crystal	symmetry	system	observed	functional	remark	result
cubic Laves phase HfW₂	-	-	-	GGA-PBE	-	average DOS within approximately ±0.2 eV of the Fermi level 0.439 states/eV per atom
InBNAs	R3m	-	-	GGA-PBEsol	-	average DOS within approximately ±0.2 eV of the Fermi level 0.043 states/eV per atom; arithmetic mean of the Voigt and Reuss shear moduli 65.97 GPa; Young's modulus (Voigt–Reuss–Hill average) 167.5 GPa; elastic stiffness coefficient c11 225.3 GPa; elastic stiffness coefficient c12 66.60 GPa; elastic stiffness coefficient c13 54.18 GPa
LiGa3	Pm-3m	on the lattice of ScGa3	-	GGA-PBEsol	-	average DOS within approximately ±0.2 eV of the Fermi level 0.372 states/eV per atom; Fermi velocity averaged over the Fermi surface 11.86 10⁵ m/s
monteponite (cadmium oxide)	-	at p = 4 GPa	-	GGA-PBEsol	doubtful	average DOS within approximately ±0.2 eV of the Fermi level 0.043 states/eV per atom
SrSi	Cmcm	-	-	DFT-LDA	-	average DOS within approximately ±0.2 eV of the Fermi level 0.390 states/eV per atom; Fermi velocity averaged over the Fermi surface 3.813 10⁵ m/s
hexagonal close-packed titanium	-	(0001) plane strained biaxially by -1.6%	unstrained Ti (P63/mmc): plasma energy 2.52 eV (Drude fit by eye to infrared optical constants)	AM05	-	average DOS within approximately ±0.2 eV of the Fermi level 1.071 states/eV per atom; Fermi velocity averaged over the Fermi surface 2.719 10⁵ m/s; isotropically averaged Drude plasma energy 3.855 eV; ωp (basal plane) 3.740 eV; bare c-axis plasma frequency ωp,c 4.076 eV; ρ0λ averaged over transport directions 11.57 10⁻¹⁶ Ω m²
tin monosulfide (SnS)	P4₂/mmc	-	-	GGA-PBEsol	-	average DOS within approximately ±0.2 eV of the Fermi level 0.501 states/eV per atom; Fermi velocity averaged over the Fermi surface 4.939 10⁵ m/s
SrRh₂ intermetallic	Fd-3m	-	-	DFT-LDA	-	average DOS within approximately ±0.2 eV of the Fermi level 1.112 states/eV per atom
fcc Ir	Fm-3m	+1.8% shear strain between [001] and [110]	Ir (Fm-3m): product of resistivity and mean free path 3.8 10⁻¹⁶ Ω m² (film, 295 K, by Fuchs' model, Fuchs-Sondheimer fit of resistivity against thickness)	RPBE	-	average DOS within approximately ±0.2 eV of the Fermi level 0.984 states/eV per atom; Fermi velocity averaged over the Fermi surface 7.437 10⁵ m/s; isotropically averaged Drude plasma energy 10.31 eV; ρ0λ averaged over transport directions 3.751 10⁻¹⁶ Ω m²; energy difference ΔE with respect to the unstrained lattice 3.807 meV/atom; τ_shear 4.446 GPa
B2 ScRu	-	-	-	PBEsol+SOC	-	average DOS within approximately ±0.2 eV of the Fermi level 0.910 states/eV per atom; Fermi velocity averaged over the Fermi surface 5.167 10⁵ m/s
zirconium titanium hafnium nitride ZrTi₂HfN₄	P4mm	-	-	GGA-PBE	-	average DOS within approximately ±0.2 eV of the Fermi level 0.401 states/eV per atom
Ti2VCN2	P3m1	-	-	GGA-PBEsol	-	average DOS within approximately ±0.2 eV of the Fermi level 0.440 states/eV per atom; arithmetic mean of the Voigt and Reuss shear moduli 207.9 GPa; Young's modulus (Voigt–Reuss–Hill average) 507.8 GPa; elastic stiffness coefficient c11 570.3 GPa; elastic stiffness coefficient c12 151.5 GPa; elastic stiffness coefficient c13 186.7 GPa
rock-salt ScSb	Fm-3m	-0.5% biaxial strain in the (110) plane	-	GGA-PBEsol	-	average DOS within approximately ±0.2 eV of the Fermi level 0.183 states/eV per atom; Fermi velocity averaged over the Fermi surface 6.946 10⁵ m/s; isotropically averaged Drude plasma energy 3.038 eV; ρ0λ averaged over transport directions 37.59 10⁻¹⁶ Ω m²; energy difference ΔE with respect to the unstrained lattice 0.497 meV/atom; mean in-plane normal stress in the tension-positive convention -0.667 GPa
bismuth gallium nitride BiGaN₂	P-4m2	-	-	GGA-PBEsol	-	average DOS within approximately ±0.2 eV of the Fermi level 0.221 states/eV per atom; Fermi velocity averaged over the Fermi surface 3.721 10⁵ m/s